compound & space group & system & functional & average volume per atom [Å3/atom] & measured \\
\hline
YPtB4 & I4/mmm & - & DFT-r2SCAN & 11.1 & - \\
lanthanum orthoantimonate (LaSbO$_4$) & P2$_1$/c & - & r²SCAN+rVV10 & 14.5 & - \\
L12 FeNi$_3$ & Pm$\bar{3}$m & - & EAM (force field) & 10.4 & volume = 11.14 Å³/atom (diffraction) \\
Cs$_5$HBr$_4$ & C2/m & - & DFT-r2SCAN & 46.0 & - \\
AlFe$_2$B$_2$ MAB phase & - & uniaxial strain ε = +1.2% along [100] & DFT-r2SCAN & 9.1 & unstrained AlFe2B2 (Cmmm): volume = 9.28 Å³/atom (diffraction) \\
Co2MnSn & Fm-3m & - & OFR2 & 12.9 & volume = 13.57 Å³/atom (diffraction) \\
Ga$_2$Te$_2$S$_3$ & C2/m & - & rev-vdW-DF2 & 25.6 & - \\
YbB4 & P4/mbm & - & DFT-r2SCAN & 10.1 & - \\